According to r2SCAN meta-GGA, Li2SrZn2Ge2 (R-3m) has a field gradient's asymmetry (Zn) of 0.00, a quadrupole coupling size (Zn) of 28.0 MHz, a highest NQR line (Zn) of 8.41 MHz, a field gradient Vzz (Ge) of -1.59 ×10²¹ V/m², a field gradient's asymmetry (Ge) of 0.00 and a quadrupole coupling size (Ge) of 7.55 MHz.
According to r²SCAN+U, monoclinic Co1 Li2 O3 (C2/m, monoclinic) has an energy above hull of 0.0 meV/atom and a density of 4.20 g/cm³.
According to r2SCAN meta-GGA, SrNbO3 (Imma) has a wavelength (dip in reflectance) of 500 nm and a reflectance (dip in reflectance) of 0.0 %.
According to r2SCAN meta-GGA, tetragonal Ga1 Ru2 Sc2 (P4/mbm, tetragonal) has a nearest neighbours (Ru–Ga) of 2.53 Å and a nearest neighbours (Sc–Ru) of 2.64 Å.
According to r2SCAN meta-GGA, monoclinic B2 Ba2 Cl1 Gd1 O6 (P21/m, monoclinic) has a formation energy of -3.16 eV per atom.
At the r2SCAN meta-GGA level, tetragonal Ca1 F4 Sr1 (P4/mmm, tetragonal) (-1% biaxial strain in the (001) plane) shows an energy relative to the unstrained cell of 1.499 meV/atom and a mean in-plane stress, positive in tension of -1.641 GPa.
At the r2SCAN meta-GGA level, monoclinic Ce3 N1 O1 Se2 (C2/m, monoclinic) shows a cohesive energy of 6.03 eV/atom and a density of 6.34 g/cm³.
At the r2SCAN meta-GGA level, cubic Ca1 Li2 (Fd-3m, cubic) shows a volume of 28.5 Å³ per atom. In the lab, it shows a volume of 28.94 Å³/atom (diffraction).